tetragonal I4STl6 in No. 128 | r2SCAN+rVV10 | isochoric molar heat capacity at 50 K 211 J/(mol K) | isochoric molar heat capacity at 100 K 253 J/(mol K) | isochoric molar heat capacity at 200 K 268 J/(mol K) | isochoric molar heat capacity at 298 K 272 J/(mol K) | isochoric molar heat capacity at 600 K 274 J/(mol K) | isochoric molar heat capacity at 1000 K 274 J/(mol K)
tetragonal BCo2Ga2Y in No. 123 | r2SCAN meta-GGA | energy above the convex hull 19 meV atom⁻¹ | crystal binding energy relative to isolated atoms 4.71 eV/atom | N(EF) 0.37 per eV per atom | Sommerfeld constant without mass enhancement 5.16 mJ/(mol K²) | mass density 7.08 g/cm3
orthorhombic Ta3V2W3 in No. 71 | r2SCAN meta-GGA | energy above the convex hull 83 meV atom⁻¹ | crystal binding energy relative to isolated atoms 7.20 eV/atom | N(EF) 0.79 per eV per atom | Sommerfeld constant without mass enhancement 14.88 mJ/(mol K²) | mass density 15.47 g/cm3 | SOC-corrected formation energy -0.054 eV/atom
Pd6Cu5As in Immm | r2SCAN meta-GGA | energy above the convex hull 0.0 meV atom⁻¹ | crystal binding energy relative to isolated atoms 4.12 eV/atom | N(EF) 0.29 per eV per atom | Sommerfeld constant without mass enhancement 8.2 mJ/(mol K²) | mass density 10.56 g/cm3
orthorhombic AgLaSn in No. 62 | r2SCAN meta-GGA | energy above the convex hull 16 meV atom⁻¹ | crystal binding energy relative to isolated atoms 4.06 eV/atom | N(EF) 0.27 per eV per atom | Sommerfeld constant without mass enhancement 1.89 mJ/(mol K²) | mass density 7.62 g/cm3 | SOC-corrected formation energy -0.709 eV/atom
trigonal Au6SiSn2Sr3 in No. 164 | r2SCAN meta-GGA | energy above the convex hull 105 meV atom⁻¹ | crystal binding energy relative to isolated atoms 3.66 eV/atom | N(EF) 0.35 per eV per atom | Sommerfeld constant without mass enhancement 10.0 mJ/(mol K²) | mass density 9.20 g/cm3 | SOC-corrected formation energy -0.569 eV/atom
KNaSe in Pnma | r2SCAN+rVV10 | vibrational entropy at 50 K 15.0 J/(mol K) | vibrational entropy at 100 K 45.6 J/(mol K) | vibrational entropy at 200 K 90.0 J/(mol K) | vibrational entropy at 298 K 118.5 J/(mol K) | vibrational entropy at 600 K 169.8 J/(mol K) | vibrational entropy at 1000 K 207.9 J/(mol K)
Ta7Pd6 in R-3m | PBEsol+DMFT | Sommerfeld coefficient 33.73 mJ/(mol K²)
rhombohedral CaGaNi2 in No. 166 | PBEsol+DMFT | Sommerfeld coefficient 7.668 mJ/(mol K²)
La2AgSn2 in C2/m | r2SCAN meta-GGA | energy above the convex hull 34 meV atom⁻¹ | crystal binding energy relative to isolated atoms 4.22 eV/atom | N(EF) 0.36 per eV per atom | Sommerfeld constant without mass enhancement 4.25 mJ/(mol K²) | mass density 7.21 g/cm3 | SOC-corrected formation energy -0.770 eV/atom
ScRuIrSn in F-43m | r2SCAN meta-GGA | energy above the convex hull 0.0 meV atom⁻¹ | crystal binding energy relative to isolated atoms 5.90 eV/atom | N(EF) 0.09 per eV per atom | Sommerfeld constant without mass enhancement 0.84 mJ/(mol K²) | mass density 11.66 g/cm3 | SOC-corrected formation energy -0.707 eV/atom
tetragonal Ge2Ru2Yb in No. 139 | r2SCAN meta-GGA | energy above the convex hull 0.0 meV atom⁻¹ | crystal binding energy relative to isolated atoms 5.09 eV/atom | N(EF) 1.15 per eV per atom | Sommerfeld constant without mass enhancement 13.60 mJ/(mol K²) | mass density 9.76 g/cm3 | SOC-corrected formation energy -0.623 eV/atom
orthorhombic Ag2TiZn4 in No. 65 | r2SCAN meta-GGA | energy above the convex hull 81 meV atom⁻¹ | crystal binding energy relative to isolated atoms 2.40 eV/atom | N(EF) 0.34 per eV per atom | Sommerfeld constant without mass enhancement 5.53 mJ/(mol K²) | mass density 8.02 g/cm3
monoclinic Ge4Pd7Y3 in No. 12 | r2SCAN meta-GGA | crystal binding energy relative to isolated atoms 4.92 eV/atom | N(EF) 0.49 per eV per atom | Sommerfeld constant without mass enhancement 16.2 mJ/(mol K²) | mass density 8.71 g/cm3
orthorhombic cadmium diphosphide (CdP2) | DFT (PBEsol) | minimum optical phonon frequency ω_min at the Γ point (imaginary modes negative) 55.06 1/cm | average linear thermal expansion coefficient at room temperature 6.021 ppm/°C | Grüneisen γ(300 K) 0.719 | heat capacity Cp at room temperature 65.88 J/(mol K) | entropy (298.15 K) 88.71 J/(mol K) [experiment: CdP2 (P43212): heat capacity = 68.19 J/(mol K) (300 K)]
tetragonal PPd2SiSr in No. 107 | PBEsol+DMFT | Sommerfeld coefficient 4.450 mJ/(mol K²)